Simulation summary

formula, symmetry, system, functional, result, experimental value
TaPd₂Pt intermetallic, P4/mmm, -, MACE-MPA-0 (machine-learned potential), lowest zone-center optical phonon frequency (negative if imaginary) 84.92 cm^-1, -
Cu₂SnS₂Se, Cmc2₁, -, r2SCAN, lowest zone-center optical phonon frequency (negative if imaginary) 51.85 cm^-1, -
ordered Ba₃Mg₀.₅Zn₀.₅O₄, R32, -, HSE06, lowest zone-center optical phonon frequency (negative if imaginary) 51.92 cm^-1, -
niobium molybdenum aluminum carbide Nb₃MoAl₂C₂, P3m1, -, PET-OMat-S (machine-learned potential), lowest zone-center optical phonon frequency (negative if imaginary) 76.52 cm^-1, -
SrCa2LaNi, P4/mmm, -1.5% biaxial strain in the (100) plane, r2SCAN, lowest zone-center optical phonon frequency (negative if imaginary) 50.93 cm^-1, -
Hf₃Si₄C₇, R3m, on the lattice of Ti3Si4C7, r2SCAN, lowest zone-center optical phonon frequency (negative if imaginary) -53.21 cm^-1, -
titanium tantalum carbide TiTa₂C₂, Immm, on the lattice of HfTa2C2, PBEsol, lowest zone-center optical phonon frequency (negative if imaginary) 139.1 cm^-1, -
matlockite-type BaFCl, P4/nmm, +3.6% shear strain between [001] and [110], PBEsol, lowest zone-center optical phonon frequency (negative if imaginary) 80.18 cm^-1; mean electronic dielectric constant ε∞ 3.069; polarization-averaged long-wavelength refractive index 1.752, "unstrained BaFCl (tetragonal, P4/nmm): refractive index 1.64 (at 589 nm, single index listed)"
ZrNiCuAl, F-43m, -, PBEsol, lowest zone-center optical phonon frequency (negative if imaginary) 121.2 cm^-1; e-ph coupling constant 0.417; electron mean free path at 300 K 4.922 nm, -
L12 Ni₃Ge, -, -, PET-OMat-S (machine-learned potential), lowest zone-center optical phonon frequency (negative if imaginary) 165.2 cm^-1, -
CuAl2-type In2Cu, I4/mcm, +1.5% shear strain between [001] and [100], MACE-MPA-0 (machine-learned potential), lowest zone-center optical phonon frequency (negative if imaginary) 60.79 cm^-1, -
NaAg4Br5, I4/mmm, +0.8% biaxial strain in the (001) plane, HSE06, lowest zone-center optical phonon frequency (negative if imaginary) 21.31 cm^-1, -
Ag₂HgSnSTe₃, Cm, -, PBEsol, lowest zone-center optical phonon frequency (negative if imaginary) 23.24 cm^-1, -
kesterite Cu2ZnSnSe4, I-4, -, r2SCAN, "lowest zone-center optical phonon frequency (negative if imaginary) 60.95 cm^-1; mean phonon thermal conductivity κph at a temperature of 300 K 7.060 W/(m K); lattice thermal conductivity κ⊥ (normal to c) at 300 K 6.982 W/(m K); lattice thermal conductivity κL along c at 300 K 7.214 W/(m K); κl,avg (300 K, no isotope scattering) 7.130 W/(m K)", thermal conductivity 3.2 W/(m K)
yttrium gallium nitride YGaN₂, P2/m, -, r2SCAN, lowest zone-center optical phonon frequency (negative if imaginary) -284.9 cm^-1; mean electronic dielectric constant ε∞ 8.639; polarization-averaged long-wavelength refractive index 2.939, -
magnesium gallium aluminum oxide MgGaAlO₄, Imma, on the lattice of MgInAlO4, HSE06, lowest zone-center optical phonon frequency (negative if imaginary) 142.4 cm^-1, -
Zn3SnS4, P4/mmm, -, HSE06, lowest zone-center optical phonon frequency (negative if imaginary) -121.3 cm^-1, -
hexagonal close-packed aluminum, -, +0.8% uniaxial strain along [0001], PBEsol, lowest zone-center optical phonon frequency (negative if imaginary) 142.2 cm^-1, -
Pt₇In intermetallic, Fm3̄m, -, PET-MAD-S 1.6 (machine-learned potential), lowest zone-center optical phonon frequency (negative if imaginary) 73.16 cm^-1, -
AlBP2, R3m, at 6 GPa, r2SCAN, lowest zone-center optical phonon frequency (negative if imaginary) 137.6 cm^-1, -
ordered Sn₀.₁Ge₀.₉, R3m, -, MACE-MPA-0 (machine-learned potential), lowest zone-center optical phonon frequency (negative if imaginary) 41.32 cm^-1, -
potassium indium sulfide KInS₂, P3m1, -, AM05, lowest zone-center optical phonon frequency (negative if imaginary) 66.16 cm^-1, -
Ti₃Ir₂Ga₃ intermetallic, P6̄2m, -, PBEsol, lowest zone-center optical phonon frequency (negative if imaginary) 105.2 cm^-1, -
scheelite-type YVO4, I41/a, -, r2SCAN, "lowest zone-center optical phonon frequency (negative if imaginary) 151.9 cm^-1; mean phonon thermal conductivity κph at a temperature of 300 K 7.449 W/(m K); lattice thermal conductivity κ⊥ (normal to c) at 300 K 7.925 W/(m K); lattice thermal conductivity κL along c at 300 K 6.496 W/(m K); κl,avg (300 K, no isotope scattering) 7.452 W/(m K)", "YVO4 (I41/amd): thermal conductivity 8.9 W/(m K) (in the basal plane, 295 K, quasi-one-dimensional flash method), thermal conductivity 9.5 W/(m K) (single crystal, along c, undoped, approximate literature average); YVO4 (zircon, I41/amd): thermal conductivity 9.6 W/(m K) (single crystal, along a, 300 K, undoped)"
Ti₃TaCN₃, P4/mmm, -, PBEsol, lowest zone-center optical phonon frequency (negative if imaginary) 193.7 cm^-1, -
Ag4CuIn, P3m1, -, SevenNet-0 (machine-learned potential), lowest zone-center optical phonon frequency (negative if imaginary) 30.32 cm^-1, -
SnGeSc4S8, R3m, -, PET-MAD-S 1.6 (machine-learned potential), lowest zone-center optical phonon frequency (negative if imaginary) 70.37 cm^-1, -
ordered Cd₀.₄Mg₀.₆S₀.₆Se₀.₄, Imm2, -, PBEsol, lowest zone-center optical phonon frequency (negative if imaginary) 37.29 cm^-1, -
TiNbV4, F-43m, -, r2SCAN, lowest zone-center optical phonon frequency (negative if imaginary) 78.14 cm^-1, -
barium bismuth oxide BaBi₂O₄, C2/m, -, MACE-MPA-0+D3(BJ) (machine-learned potential), lowest zone-center optical phonon frequency (negative if imaginary) 34.83 cm^-1, -
ordered Hf₀.₅Ti₀.₅Se₂, P2/m, -, rVV10, lowest zone-center optical phonon frequency (negative if imaginary) -82.89 cm^-1, -
TiNb2Mo3, Cmmm, -, r2SCAN, lowest zone-center optical phonon frequency (negative if imaginary) 131.6 cm^-1, -